{"formula": "M-niobia", "case": "electron carriers", "xc": "r2SCAN+SOC", "Seebeck coefficient at 600 K (doping 1e+18 per cm³) [μV/K]": -507, "Seebeck coefficient at 600 K (doping 1e+19 per cm³) [μV/K]": -310, "Seebeck coefficient at 600 K (doping 1e+20 per cm³) [μV/K]": -128}
{"formula": "Cs4ZrO4", "sg": "P21/c", "xc": "r2SCAN+rVV10", "highest phonon frequency [cm-1]": 689, "mean phonon frequency [cm-1]": 196, "Debye temperature of the mean phonon frequency [K]": 376, "widest phonon gap [cm-1]": 249, "zero point energy [meV/atom]": 36.5, "isochoric specific heat at 298 K [J/(g K)]": 0.292}
{"formula": "CaZn(AsO4)(OH)", "sg": "P212121", "xc": "r2SCAN", "remark": "signs depend on the cell's orientation", "piezoelectric stress coefficient (e14) [C/m²]": -0.13, "piezoelectric stress coefficient (e25) [C/m²]": -0.02, "piezoelectric stress coefficient (e36) [C/m²]": -0.10}
{"formula": "Mg6AgZn2", "sg": "P-3m1", "xc": "r2SCAN", "nearest neighbours (Mg–Ag) [Å]": 2.74, "nearest neighbours (Mg–Zn) [Å]": 2.79}
{"formula": "BaVF6", "sg": "R-3m", "xc": "r2SCAN", "remark": "doubtful", "lowest optical phonon at the zone centre (negative if imaginary) [cm⁻¹]": -724.9}
{"formula": "AgZn2GaO4", "sg": "I-42m", "case": "nickel-on-zinc substitution (Ni_Zn), at the chemical potentials of the host's decomposition phases", "xc": "r2SCAN with HSE06 band edges", "remark": "further charges may be stable", "formation energy with Fermi level at valence band top (charge +1) [eV]": 0.03, "formation energy with Fermi level at valence band top (charge 0) [eV]": 0.89}
{"formula": "CsMnCr(CN)6", "sg": "F-43m", "xc": "r2SCAN", "energy above hull [meV/atom]": 244, "cohesive energy [eV/atom]": 5.51, "density [g/cm³]": 2.09}
{"formula": "Rb2Pt(CN)4", "sg": "Imma", "case": "O on N's site, site 8i at 0.22 0.25 0.97", "xc": "r2SCAN with HSE06 band edges", "unpaired electrons (charge +1)": 0.00, "unpaired electrons (charge 0)": 1}
{"formula": "ScAuAl", "sg": "P-62c", "xc": "r2SCAN", "reflectance (450 nm) [%]": 52, "reflectance (550 nm) [%]": 54, "reflectance (633 nm) [%]": 54, "reflectance (650 nm) [%]": 55}
{"formula": "MnPtGa2", "sg": "P4/mmm", "xc": "PBEsol", "remark": "not the ground state; without LO-TO splitting", "highest zone-center phonon [cm⁻¹]": 241}
{"formula": "Rh2ZnIn2", "sg": "P4/mbm", "case": "neutral indium-site vacancy (V_In), supercell size: 30 atoms, reference: pure elements", "xc": "LDA", "remark": "doubtful: it includes the strain energy of another functional's geometry", "formation energy [eV]": 2.53}
{"formula": "yttrium pentaphosphate", "sg": "C2/c", "xc": "r2SCAN", "highest polar longitudinal frequency [cm-1]": 1401}
{"formula": "La2PdPt3Ga4", "sg": "P-4m2", "xc": "r2SCAN", "remark": "elastically unstable", "elastic constant (C11) [GPa]": 166, "elastic constant (C12) [GPa]": 85.3, "elastic constant (C13) [GPa]": 115, "elastic constant (C33) [GPa]": 154, "elastic constant (C44) [GPa]": 35.0, "elastic constant (C66) [GPa]": -4.7}
{"formula": "Hf3Zn4Al2", "sg": "C2/m", "xc": "r2SCAN", "wavelength (dip in reflectance) [nm]": 420, "reflectance (dip in reflectance) [%]": 43}
{"formula": "TmSI", "sg": "Pmmn", "xc": "HSE06", "remark": "4f levels left out", "calculated least direct gap [eV]": 3.46, "calculated band gap with spin-orbit coupling [eV]": 3.27, "calculated least direct gap with spin-orbit coupling [eV]": 3.27}
{"formula": "SrSi7P10", "sg": "P1", "xc": "r2SCAN", "energy above hull [meV/atom]": 0.0, "cohesive energy [eV/atom]": 4.13, "density [g/cm³]": 2.69}
{"formula": "VPd2Au", "sg": "P4/mmm", "xc": "r2SCAN", "density of states within about 0.2 eV of the Fermi level [states/eV per atom]": 0.833, "mean Fermi velocity [10⁵ m/s]": 4.317, "Drude plasma energy (mean over directions) [eV]": 6.045, "Drude plasma energy (in the basal plane) [eV]": 6.535, "Drude plasma energy (along c) [eV]": 4.918, "resistivity times mean free path, ρλ (mean over directions) [10⁻¹⁶ Ω m²]": 7.386}
{"formula": "ZnO", "sg": "F-43m", "xc": "TM", "volume [Å³ per atom]": 12.0, "measured": "ZnO (P63mc): volume = 11.90 Å³/atom (298 K, diffraction)"}
{"formula": "RbKAs3", "sg": "Fmmm", "xc": "r2SCAN+rVV10", "energy above hull [meV/atom]": 1, "cohesive energy [eV/atom]": 2.72, "density [g/cm³]": 3.54}
{"formula": "Mg3Pd2Sn2", "sg": "C2/m", "xc": "r2SCAN", "permittivity at 633 nm (ε1)": -3.7, "permittivity at 633 nm (ε2)": 24}
{"formula": "Fm-3m CdF2(110) on P42/mnm TiO2(100)", "xc": "r2SCAN+rVV10 with HSE06 band edges", "valence offset (film less substrate) [eV]": -3.12, "conduction offset (film less substrate) [eV]": -1.27}
{"formula": "AlSc2Zr", "sg": "P4/mmm", "case": "same cell size and shape as MgSc2Zr", "xc": "PBEsol", "resistivity times mean free path, ρλ (in the basal plane) [10⁻¹⁶ Ω m²]": 13.13, "resistivity times mean free path, ρλ (along c) [10⁻¹⁶ Ω m²]": 23.84}
{"formula": "Mn4SnSe8", "sg": "R-3m", "xc": "r2SCAN", "magnetic moment [μB per atom]": 1.08}
{"formula": "TiSe5", "sg": "Cmcm", "case": "T = 600 K", "xc": "r2SCAN+rVV10", "remark": "metallic, and in good metals electrons carry most of the heat; the lattice part leaves out scattering by electrons, so may be too high", "lattice thermal conductivity [W/(m K)]": 1.8, "isotopically pure lattice thermal conductivity [W/(m K)]": 1.8, "lattice thermal conductivity in 100 nm grains [W/(m K)]": 1.6, "lattice thermal diffusivity [mm²/s]": 1.1, "isochoric heat capacity [MJ/(m³ K)]": 1.68, "heat capacity weighted anharmonic linewidth percent of frequency": 4.7}
{"formula": "tungsten disulphide", "sg": "P-6m2", "xc": "HSE06", "calculated band gap [eV]": 1.95, "measured": "WS2 (P-6m2): optical gap = 2.0 eV (film, 1 layer, photoluminescence)"}
{"formula": "a-In0.59Zn0.41O1.295", "xc": "r2SCAN+rVV10", "remark": "a learned potential made the glass", "density [g/cm³]": 6.395, "Young's modulus [GPa]": 98.844, "mean coordination of the cations": 5.000, "mean bond length [Å]": 2.099, "formation energy [eV/atom]": -1.675}
{"formula": "Fe4CoIn2", "sg": "R-3m", "case": "+1.5% [0001] uniaxial strain", "xc": "PBEsol+SOC", "calculated band gap [eV]": 0.00}
{"formula": "Ba2Sc2Bi2S", "sg": "I4/mmm", "xc": "r2SCAN+rVV10", "permittivity at 633 nm (ε1)": 8.0, "permittivity at 633 nm (ε2)": 9.6}
{"formula": "15R-zinc(II) sulfide(01-12)", "sg": "R3m", "case": "terminated by half a layer of Zn over S, Zn, S and Zn, from the bulk band edges", "xc": "HSE06", "surface electron affinity [eV]": 3.56, "measured": "ZnS (cubic, F-43m): surface electron affinity = 3.9 eV (298 K)"}
{"formula": "Au5In4Ge", "sg": "P1", "xc": "r2SCAN", "states at the Fermi level per eV per atom of its element (Au 5d)": 0.079, "states at the Fermi level per eV per atom of its element (In 5s)": 0.13, "states at the Fermi level per eV per atom of its element (In 5p)": 0.33, "states at the Fermi level per eV per atom of its element (Ge 4s)": 0.062, "states at the Fermi level per eV per atom of its element (Ge 4p)": 0.47}
{"formula": "RbCdRhCl6", "sg": "P312", "xc": "r2SCAN+rVV10", "field gradient Vzz (Rh) [×10²¹ V/m²]": 0.67, "field gradient's asymmetry (Rh)": 0.00, "field gradient Vzz (Cl) [×10²¹ V/m²]": 16.9, "field gradient's asymmetry (Cl)": 0.69, "quadrupole coupling size (Cl) [MHz]": 33.4, "highest NQR line (Cl) [MHz]": 17.9}
{"formula": "InAl6P4Sb3", "sg": "Cm", "xc": "vdW-DF-C09", "electron effective mass [electron masses]": 0.34}